Calculated properties

Formula & Symmetry & expt. & Functional & Relative volume increase due to zero-point motion [% of volume] & 300 K volume [Å³/atom] & Crystal density (300 K) [g/cm³] & Static bulk modulus B_0 [GPa] & Modulus of hydrostatic compression at a temperature of 0 K [GPa] & Modulus of hydrostatic compression at a temperature of 300 K [GPa] \\
\hline
In₃Ni₂ & P-3m1, trigonal & volume 17.65 Å³/atom (diffraction) & r²SCAN & 0.45 & 17.84 & 8.60 & 109 & 107 & 102 \\
Fe2Si & P-3m1 & Fe2Si (phase not stated): density 7 g/cm³ & r²SCAN & 0.71 & 10.69 & 7.24 & 234 & 226 & 219 \\
anti-CdI2-type dititanium monoxide & - & density 5 g/cm³ (hexagonal, X-ray density) & r²SCAN & 0.66 & 12.23 & 5.06 & 197 & 192 & 190 \\